Simulation summary

* Nb₅Se₄ (space group I4/m, No. 87), Sn in dilute solid solution: r2SCAN (remark: it replaces Se; with a chemical potential of -1.76 eV for the replaced atom) ΔH_sol (elemental solute reference) -0.09 eV
* Cs₃MoCl₆ (space group P-31c, No. 163): r2SCAN+U+rVV10 ΔE_hull 56 meV per atom, crystal density 2.97 g/cm³
* K2CaI4 (space group Pbam): r2SCAN+rVV10 average partial charge on potassium by Bader partitioning 0.83 e, average partial charge on calcium by Bader partitioning 1.54 e, average partial charge on iodine by Bader partitioning -0.80 e
* MgAg₂GeTe₄ (space group I-42m, No. 121): PET-OMAD-S (machine-learned potential) lowest zone-centre optic mode frequency (negative when imaginary) 35.50 cm-1
* samarium oxyfluoride (space group R-3m, No. 166), C at the O position: r2SCAN with HSE06 band edges (remark: further charges may be stable) number of singly occupied orbitals in the +4 charge state 0.00, number of singly occupied orbitals in the +2 charge state 2, number of singly occupied orbitals in the 0 charge state 2, number of singly occupied orbitals in the -1 charge state 1, number of singly occupied orbitals in the -2 charge state 0.00
* K4OBr2 (space group I4/mmm): r2SCAN+rVV10 effective mass of electrons 0.43 m_e
* BaAg₂ScSe₄ (space group I222, No. 23): r2SCAN+rVV10 average partial charge on silver by Bader partitioning 0.32 e, average partial charge on barium by Bader partitioning 1.47 e, average partial charge on scandium by Bader partitioning 1.76 e, average partial charge on selenium by Bader partitioning -0.97 e
* MnVCo₆Si₄ (space group C2/m, No. 12), on the lattice of MnVCo6Ga4: r2SCAN DOS near EF (about ±0.4 eV) 0.323 states/eV per atom, spin polarization near the Fermi level 81.31 %, largest single-site spin moment (m_max) 3.545 Bohr magnetons
* Ca₂RhGa₃ (space group R-3m, No. 166): r2SCAN ε2^inter(3 eV) 11, ε2^inter(5 eV) 6.5
* MgTaCo₄Ga₂ (space group P4/mmm, No. 123): MACE-MPA-0 (machine-learned potential) bulk modulus B 163 GPa
* niobium dioxide (space group P-1, No. 2): r2SCAN volume 12.8 A^3/atom; vs measured: NbO2 (I41/a): volume = 11.71 Å³/atom (diffraction)
* CuGaMoO5 (space group Pbcn): r2SCAN crystal density 5.75 g/cm³, decomposition energy (negative if stable) 35 meV per atom, cohesion energy 5.08 eV atom⁻¹